Computed values

Compound, Space group, System, Method, Remark, Result, measured
Pt2Ni3, I4/mmm, "(110) surface, 3.8 Å film", r2SCAN+rVV10, -, density of states within about 0.2 eV of the Fermi energy 1.273 states/eV per atom; spin polarization around the Fermi energy -60.85 %; highest spin moment of any atom 1.031 Bohr magnetons, -
Be₂GeSiP₄, I4̄, Al replacing Ge (AlGe), r2SCAN with HSE06 band edges, -, (0/−) level relative to the valence band maximum 0.06 eV; (0/−) level's depth below the conduction band minimum 1.52 eV, -
ZnGa₂S₄, P4̄2m, -, r2SCAN, -, heat capacity per unit mass at constant volume and 298 K 0.466 J/g·K, -
Mg₃Y₄Ir, P4/mmm, -, HSE06, -, density of states within about 0.4 eV of the Fermi energy 0.619 states/eV per atom, -
Fe₉Ti₇O₂₄, P1, -, r2SCAN+U, -, E_f -2.47 eV atom⁻¹, -
Mg2Zn3STe4, R3m, +1% biaxial strain in the (11-20) plane, MACE-MPA-0+D3(BJ) (machine-learned potential), -, "strain energy 1.475 meV atom⁻¹; average in-plane normal stress (+ tensile, − compressive) 0.836 GPa", -
GaCrTe3, P21/m, -, r2SCAN+rVV10, -, E above hull 57 meV atom⁻¹; cohesive energy per atom 3.22 eV atom⁻¹; theoretical density 5.66 g/cc; spin-orbit-corrected formation energy per atom -0.356 eV atom⁻¹, -
InSbTe₃, R3m, [11̄00]–[0001] shear strain: +4.5%, optB88-vdW, -, frequency of the lowest Γ-point optical mode (negative values denote imaginary frequencies) 26.10 cm^-1, -
hexagonal MnCoGe, -, -1.5% [112̄0] uniaxial strain, PBEsol, -, frequency of the lowest Γ-point optical mode (negative values denote imaginary frequencies) 97.68 cm^-1, -
Ba2MgMoO6, Fm-3m, N on O's site, r2SCAN with HSE06 band edges, further charges may be stable, (3+/2+) level's depth below the conduction band minimum 2.85 eV, -
WAlGe, I4mm, -, r2SCAN, -, spectral position of the reflectivity minimum 590 nm; reflectance at the dip 37 %, -
TaCrPd₆, P4/mmm, -, r2SCAN, -, shear modulus μ 87.7 GPa; modulus of elasticity in tension 228 GPa; ν 0.30; theoretical density 12 g/cc; B 187 GPa; elastic anisotropy index Aᵁ 0.40, -
Sc₂Zn₂Ga₃, Cmcm, -, r2SCAN, -, "3d-projected electron count per Sc site in the occupied bands 1.9; scandium 3d band centre (filled states only, Fermi level at zero) -1.73 eV; 3d-projected electron count per Zn site in the occupied bands 9.9; zinc 3d band centre (filled states only, Fermi level at zero) -7.86 eV; 4s-projected electron count per Ga site in the occupied bands 1.2; gallium 4s band centre (filled states only, Fermi level at zero) -7.08 eV", -
ZrTe, P6̄m2, +1.5% [11̄00] uniaxial strain, PET-MAD-S 1.6 (machine-learned potential), -, volume per atom 24.6 Å³/atom, unstrained ZrTe (P-6m2): volume = 23.63 Å³/atom (diffraction)
Tl₂VSCl₅, I4mm, under biaxial strain of +3% in the (001) plane, PET-OMat-S (machine-learned potential), -, volume per atom 28.0 Å³/atom, -
PtGeS, P2₁3, -, r2SCAN, -, E_f -0.66 eV atom⁻¹, -